Computed values

## Ba2BiVN4 (No. 99)
DFT (r2SCAN) results
V/N: 18.0 Å^3/atom

## Sb2AsS2 (No. 12), at 1 GPa
DFT (LDA) results
V/N: 22.4 Å^3/atom
experimental value: Sb2AsS2 (C2/m) at ambient pressure: volume = 24.04 Å³/atom (diffraction)

## LaPu2I6 (C2/m)
r2SCAN+rVV10 results
V/N: 39.2 Å^3/atom

## tetragonal yttrium disilicide
PET-OMat-S (machine-learned potential) results
V/N: 19.3 Å^3/atom
experimental value: YSi2 (P6/mmm): volume = 17.53 Å³/atom (diffraction)

## Ti5In6 (No. 71)
DFT (r2SCAN) results
V/N: 20.1 Å^3/atom

## Mo4Ge3Si (No. 146)
DFT (r2SCAN) results
V/N: 15.1 Å^3/atom

## Cr3Ru13Si16 (No. 146)
DFT (r2SCAN) results
V/N: 12.9 Å^3/atom

## Cs6AgBr5 (C2/m)
r2SCAN+rVV10 results
V/N: 47.8 Å^3/atom